DFT results

LaRuSb in P2₁3
functional: DFT-r2SCAN
volume: 27 Å3/atom

K₂RuO₄ (potassium ruthenate(VI)) in Pnma
functional: DFT-r2SCAN
volume: 18 Å3/atom

KGeTaO₅ in C2/c
functional: DFT-r2SCAN
volume: 14 Å3/atom
experiment: KGeTaO5 (Pna21): volume = 15.31 Å³/atom (diffraction)

LiGaTe₂ (lithium gallium ditelluride) in P4₁2₁2
functional: r²SCAN+rVV10
volume: 31 Å3/atom